## tetragonal RuFe2Al3 [P4/mmm, no. 123]
SevenNet-l3i5 (machine-learned potential) results
formation energy: -0.48 eV/atom

## rhombohedral FrK2Cu3P2 [R-3m, no. 166]
r²SCAN+rVV10 results
electron mass (in the ab plane): 0.38 m_e
electron mass (along c): 0.40 m_e

## orthorhombic RePt5 [Cmmm, no. 65]
HSE06 results
theoretical band gap: 0.00 eV

## tetragonal MgZrCo2 [P4/mmm, no. 123]
r²SCAN results
states at the Fermi level: 0.29 per eV per atom

## tetragonal AgAuF4 (112)/tetragonal BaCu2O2 (112)
r²SCAN+rVV10 results
work of separation: 2.32 J/m²
shortest distance across: 1.81 Å
interface dipole: 1.54 eV

## cubic antiperovskite Ca3BiN
derived from AMSET without the carriers' screening of phonons (r²SCAN's bands fitted to HSE06's, with spin-orbit coupling), and from the phonons' Boltzmann equation (r²SCAN) results
peak figure of merit with holes at 600 K for the lattice scaled from 300 K: 0.137

## monoclinic K3La2YSe6 [C2/m, no. 12]
r²SCAN+rVV10 shifted to the HSE06 gap results
refractive index at 589 nm (perpendicular to the ab plane): 2.28
refractive index at 589 nm (along b): 2.45
refractive index at 589 nm (along a): 2.45

## cubic Hf2C [Fd-3m, no. 227]
r²SCAN results
plasma energy: 2.9 eV
root mean square Fermi speed: 0.38 ×10⁶ m/s
states of both spins at Fermi level: 0.35 per eV per atom
electron phonon coupling lambda: 0.18
transport electron phonon coupling: 0.25
phonon energy below which half of the transport coupling lies: 17 meV

## orthorhombic TbWB4 [Pbam, no. 55]
r²SCAN results
formation energy: -0.65 eV/atom

## rhombohedral potassium metaborate [R-3c, no. 167]
PBE results
formation energy: -2.29 eV/atom
measured: formation enthalpy -994.96 kJ/mol, or -2.578 eV/atom (298 K)

## B2 RhIn, (001) in-plane biaxial strain of +3%, no out-of-plane cell relaxation
LDA results
density of states within about 0.2 eV of the Fermi level: 0.594 states/eV per atom
mean Fermi velocity: 3.831 10⁵ m/s

## orthorhombic Zr4PdAu [Cmmm, no. 65]
r²SCAN results
volume: 20.6 Å³/atom

## rhombohedral CsNa2YCl6 [R3, no. 146]
PBEsol results
elastic constant C33: 25.17 GPa
elastic constant C44: 6.47 GPa
Poisson's ratio (Hill average): 0.320
longitudinal speed of sound in a polycrystal: 2.945 km/s
transverse speed of sound in a polycrystal: 1.515 km/s
elastic Debye temperature: 164.1 K

## Tl3InU2Se6 [C2/m]
r²SCAN+rVV10 results
states at the Fermi level per eV per atom of its element (Se 4p): 0.086

## tetragonal dizirconium silicide [I4/mcm, no. 140], (312) surface
r²SCAN results
work function: 3.69 eV

## monoclinic Sr2(O2)F2 [C2/m, no. 12]
r²SCAN results
mean Bader charge (Sr): 1.67 e
mean Bader charge (O): -0.80 e
mean Bader charge (F): -0.86 e

## cubic PbS (111)/α-GaGeTe (0001)
r²SCAN+rVV10 results
work of separation: 0.25 J/m²
shortest distance across: 3.76 Å
interface dipole: -0.16 eV

## P-4m2 InGaAs2(112) [zincblende (110)] on I-42d AgAlS2(101)
r²SCAN+rVV10 with HSE06 band edges results
valence offset (film less substrate): 1.13 eV
conduction offset (film less substrate): -1.50 eV

## monoclinic KCrO3(IO3) [P2_1/c, no. 14]
r²SCAN+rVV10 results
field gradient Vzz (K): 1.53 ×10²¹ V/m²
field gradient's asymmetry (K): 1
quadrupole coupling size (K): 2.22 MHz
highest NQR line (K): 1.28 MHz
field gradient Vzz (Cr): 4.49 ×10²¹ V/m²
field gradient's asymmetry (Cr): 0.23

## hexagonal cerous phosphate [P6_222, no. 180]
r²SCAN+U results
volume: 15.9 Å³/atom
measured: CePO4 (P21/c): volume 12.37 Å³/atom (diffraction)

## tetragonal Sr5As3F [I4/mcm, no. 140]
r²SCAN+rVV10 results
theoretical band gap: 1.27 eV

## monoclinic Sc2HfTe4 [C2/m, no. 12]
r²SCAN+rVV10 results
resistivity times mean free path along worst axis: 79.6 ×10⁻¹⁶ Ω m²

## monoclinic TlAg2CrF8 [P2/m, no. 10]
r²SCAN+U results
electron effective mass: 0.73 m_e

## trigonal Ba2NiC2 [P-3m1, no. 164]
r²SCAN results
electrons per atom (filled shells, Ba 5p): 6.0
band centre from the Fermi level (filled shells, Ba 5p): -14.27 eV
electrons per atom (filled shells, Ni 3d): 8.9
band centre from the Fermi level (filled shells, Ni 3d): -2.03 eV
electrons per atom (filled shells, C 2p): 3.6
band centre from the Fermi level (filled shells, C 2p): -4.92 eV

## monoclinic Ag5SiTe6 [C2/m, no. 12]
r²SCAN+rVV10 results
absorption of a small sphere in water (400 to 700 nm): 19 μm²/μm³
absorption of a small sphere in water (700 to 1350 nm): 7.9 μm²/μm³

## tetragonal Si3Ni2 [I4/mmm, no. 139]
BEEF-vdW results
formation energy: -0.13 eV/atom

## Se-Ge-As-Sb glass (26 at.% Ge, 17 at.% As and 13 at.% Sb, balance Se)
r²SCAN+rVV10 results
remark: a learned potential made the glass
mean Born charge (As): -0.17 e
mean Born charge (Ge): 2.15 e
mean Born charge (Sb): 2.05 e
mean Born charge (Se): -1.82 e

## monoclinic InVO4 [C2/m], holes
HSE06+SOC results
Seebeck coefficient at 600 K (doping 1e+18 per cm³): 751 μV/K
Seebeck coefficient at 600 K (doping 1e+19 per cm³): 552 μV/K
Seebeck coefficient at 600 K (doping 1e+20 per cm³): 355 μV/K
Seebeck coefficient at 600 K (doping 1e+21 per cm³): 171 μV/K

## orthorhombic ZnSn2O5 [Cmcm, no. 63], F substituting for O, on the 8f position with (x, y, z) = (0, 0.05, 0.11)
r²SCAN with HSE06 band edges results
transition level above valence band (+1/0): 2.72 eV
transition level below conduction band (+1/0): 0.02 eV

## C15 ZrFe2 [Fd-3m]
r²SCAN0 results
magnetic moment: 1.35 μB/atom
measured: saturation moment per atom 1.07 μB (C15, 4.2 K)

## tetragonal Sr2Bi2Ti2OF2 [I4/mmm, no. 139]
r²SCAN results
remark: In frozen waves, with the same functional and other k-points, the mode nearest to the one at 444 cm⁻¹ lies at 464, so that frequency is doubtful
percent change of axes for 1 percent of volume (a): 0.19
percent change of axes for 1 percent of volume (c): 0.61

## Co5PtNi2 [I4/mmm]
r²SCAN results
formation energy: -0.04 eV/atom